compound & symmetry & method & result & experiment \\
\hline
Zr4TiN5 & I4/m & r²SCAN, harmonic, at constant volume & harmonic vibrational heat capacity at 298 K calculated with r2SCAN 197 J/(mol K) & - \\
Mg3Rh2CuIn3 & P-62m & PBEsol+DMFT & electronic specific-heat coefficient γ 10.098 mJ/(mol K²) & - \\
Pd3Ag4Au4 & Immm & DFT (r2SCAN) & E$_{hull}$ 12 meV/atom; cohesive energy E$_c$ 3.51 eV per atom; DOS at E$_F$ 0.28 per eV per atom; Sommerfeld parameter γ from the bare DOS at E$_F$ 7.3 mJ/(mol K²); crystallographic density D$_x$ 13.97 g cm⁻³; heat of formation with spin-orbit effects included -0.110 eV per atom & - \\
hexagonal close-packed palladium (Pd) & - & DFT-PBEsol & lowest optical phonon frequency at Γ (imaginary shown as negative) 74.04 cm⁻¹; average linear CTE at 300 K 10.63 10⁻⁶/K; Gruneisen gamma at 300 K 2.283; constant-pressure heat capacity (Cp) at 300 K 25.80 J/(mol K); third-law entropy at 298.15 K 37.17 J/(mol K) & Pd (Fm-3m): linear thermal expansion coefficient 11.7 10⁻⁶/K (99.5% pure), Grüneisen parameter 2.3 (298 K), heat capacity 25.98 J/(mol K) (298.15 K), standard entropy 37.8 J/(mol K) (298 K) \\
NiPtS$_2$ & Pmna, orthorhombic & PET-MAD, harmonic, at constant volume, on a structure that the potential relaxed and DFT didn't & harmonic heat capacity at 298 K by a learned potential 86.4 J/(mol K) & - \\
Ti$_4$TaIr & C2/m, monoclinic & DFT (r2SCAN) & E$_{hull}$ 20 meV/atom; cohesive energy E$_c$ 6.03 eV per atom; DOS at E$_F$ 1.08 per eV per atom; Sommerfeld parameter γ from the bare DOS at E$_F$ 15.24 mJ/(mol K²); crystallographic density D$_x$ 9.59 g cm⁻³; heat of formation with spin-orbit effects included -0.396 eV per atom & - \\
CaZnAsF & P4/nmm, tetragonal & PET-OMAD-S (machine-learned potential) & lowest optical phonon frequency at Γ (imaginary shown as negative) 80.14 cm⁻¹; average linear CTE at 300 K 15.72 10⁻⁶/K; Gruneisen gamma at 300 K 1.272; constant-pressure heat capacity (Cp) at 300 K 94.88 J/(mol K); third-law entropy at 298.15 K 128.68 J/(mol K) & - \\
Y$_3$Ni$_2$Al$_6$ & Im-3m, cubic & DFT (r2SCAN) & E$_{hull}$ 103 meV/atom; cohesive energy E$_c$ 4.48 eV per atom; DOS at E$_F$ 0.28 per eV per atom; Sommerfeld parameter γ from the bare DOS at E$_F$ 7.2 mJ/(mol K²); crystallographic density D$_x$ 4.53 g cm⁻³ & - \\
Zr2C & P-3m1 & DFT (r2SCAN) & E$_{hull}$ 45 meV/atom; cohesive energy E$_c$ 7.03 eV per atom; DOS at E$_F$ 0.50 per eV per atom; Sommerfeld parameter γ from the bare DOS at E$_F$ 3.51 mJ/(mol K²); crystallographic density D$_x$ 6.18 g cm⁻³ & - \\
LaZn$_4$ & I4/mmm, tetragonal & DFT (r2SCAN) & E$_{hull}$ 7 meV/atom; cohesive energy E$_c$ 2.33 eV per atom; DOS at E$_F$ 0.67 per eV per atom; Sommerfeld parameter γ from the bare DOS at E$_F$ 7.85 mJ/(mol K²); crystallographic density D$_x$ 6.87 g cm⁻³ & - \\
tungsten ditelluride (WTe$_2$) & R3m, rhombohedral & r²SCAN+rVV10 & vibrational entropy S$_{vib}$ at T = 50 K 14.4 J/(mol K); vibrational entropy S$_{vib}$ at T = 100 K 41.4 J/(mol K); vibrational entropy S$_{vib}$ at T = 200 K 83.7 J/(mol K); vibrational entropy S$_{vib}$ at T = 298 K 111.3 J/(mol K); vibrational entropy S$_{vib}$ at T = 600 K 162.3 J/(mol K); vibrational entropy S$_{vib}$ at T = 1000 K 200.4 J/(mol K) & WTe2 (Pmn21): standard entropy 132.7 J/(mol K) (298.15 K, adiabatic calorimetry) \\
Sr6ScCr(BO3)6 & R-3 & r²SCAN+U & heat capacity C$_v$ at 50 K 83 J/(mol K); heat capacity C$_v$ at 100 K 237 J/(mol K); heat capacity C$_v$ at 200 K 429 J/(mol K); heat capacity C$_v$ at 298 K 534 J/(mol K); heat capacity C$_v$ at 600 K 688 J/(mol K); heat capacity C$_v$ at 1000 K 752 J/(mol K) & - \\
BaCu$_3$Ga$_2$ & C2/m, monoclinic & DFT (r2SCAN) & E$_{hull}$ 65 meV/atom; cohesive energy E$_c$ 3.46 eV per atom; DOS at E$_F$ 0.49 per eV per atom; Sommerfeld parameter γ from the bare DOS at E$_F$ 6.90 mJ/(mol K²); crystallographic density D$_x$ 6.46 g cm⁻³ & - \\
Cr$_5$Te$_4$ & I4/m, tetragonal & PBEsol+DMFT & electronic specific-heat coefficient γ 19.854 mJ/(mol K²) & - \\
Zr$_2$NiP & P2$_1$/m, monoclinic & DFT (r2SCAN) & vibrational entropy S$_{vib}$ at T = 50 K 6.0 J/(mol K); vibrational entropy S$_{vib}$ at T = 100 K 30.4 J/(mol K); vibrational entropy S$_{vib}$ at T = 200 K 78.8 J/(mol K); vibrational entropy S$_{vib}$ at T = 298 K 114.0 J/(mol K); vibrational entropy S$_{vib}$ at T = 600 K 180.4 J/(mol K); vibrational entropy S$_{vib}$ at T = 1000 K 230.8 J/(mol K) & - \\
Ti$_2$Ta$_2$C$_3$ & C2/m, monoclinic & DFT (r2SCAN) & E$_{hull}$ 21 meV/atom; cohesive energy E$_c$ 7.75 eV per atom; DOS at E$_F$ 0.29 per eV per atom; Sommerfeld parameter γ from the bare DOS at E$_F$ 4.69 mJ/(mol K²); crystallographic density D$_x$ 9.73 g cm⁻³; heat of formation with spin-orbit effects included -0.874 eV per atom & - \\
MnIr$_2$Te$_6$ & C2/m, monoclinic & DFT (r2SCAN) & E$_{hull}$ 60 meV/atom; cohesive energy E$_c$ 3.78 eV per atom; DOS at E$_F$ 0.38 per eV per atom; Sommerfeld parameter γ from the bare DOS at E$_F$ 8.10 mJ/(mol K²); crystallographic density D$_x$ 8.84 g cm⁻³; heat of formation with spin-orbit effects included -0.312 eV per atom & - \\
Sr2IrGe & Amm2 & DFT (r2SCAN) & E$_{hull}$ 51 meV/atom; cohesive energy E$_c$ 4.19 eV per atom; DOS at E$_F$ 0.48 per eV per atom; Sommerfeld parameter γ from the bare DOS at E$_F$ 4.48 mJ/(mol K²); crystallographic density D$_x$ 6.50 g cm⁻³; heat of formation with spin-orbit effects included -0.529 eV per atom & - \\
MoIrCo2 & Ama2 & PBEsol+DMFT & electronic specific-heat coefficient γ 16.220 mJ/(mol K²) & - \\
Cr$_2$FeIr & Immm, orthorhombic & DFT (r2SCAN) & E$_{hull}$ 101 meV/atom; cohesive energy E$_c$ 4.73 eV per atom; DOS at E$_F$ 0.74 per eV per atom; Sommerfeld parameter γ from the bare DOS at E$_F$ 7.00 mJ/(mol K²); crystallographic density D$_x$ 10.99 g cm⁻³; heat of formation with spin-orbit effects included -0.036 eV per atom & - \\
HfRuSi & Pnma, orthorhombic & DFT (r2SCAN) & lowest optical phonon frequency at Γ (imaginary shown as negative) 94.75 cm⁻¹; average linear CTE at 300 K 6.073 10⁻⁶/K; Gruneisen gamma at 300 K 1.574; constant-pressure heat capacity (Cp) at 300 K 68.52 J/(mol K); third-law entropy at 298.15 K 87.78 J/(mol K) & - \\
NbW2Mo5 & I4/mmm & DFT (r2SCAN) & E$_{hull}$ 4 meV/atom; cohesive energy E$_c$ 6.37 eV per atom; DOS at E$_F$ 0.48 per eV per atom; Sommerfeld parameter γ from the bare DOS at E$_F$ 9.04 mJ/(mol K²); crystallographic density D$_x$ 12.23 g cm⁻³; heat of formation with spin-orbit effects included -0.048 eV per atom & - \\
Ni$_2$Ga$_3$ & - & DFT (r2SCAN) & relative formation volume -13.6 %; formation enthalpy -206.0 kJ/mol; energy relative to the lowest-energy decomposition products -20.0 kJ/mol & - \\
PbBi$_4$Te$_7$ & P-3m1, trigonal & r²SCAN+rVV10 & heat capacity C$_v$ at 50 K 193 J/(mol K); heat capacity C$_v$ at 100 K 265 J/(mol K); heat capacity C$_v$ at 200 K 290 J/(mol K); heat capacity C$_v$ at 298 K 295 J/(mol K); heat capacity C$_v$ at 600 K 299 J/(mol K); heat capacity C$_v$ at 1000 K 299 J/(mol K) & - \\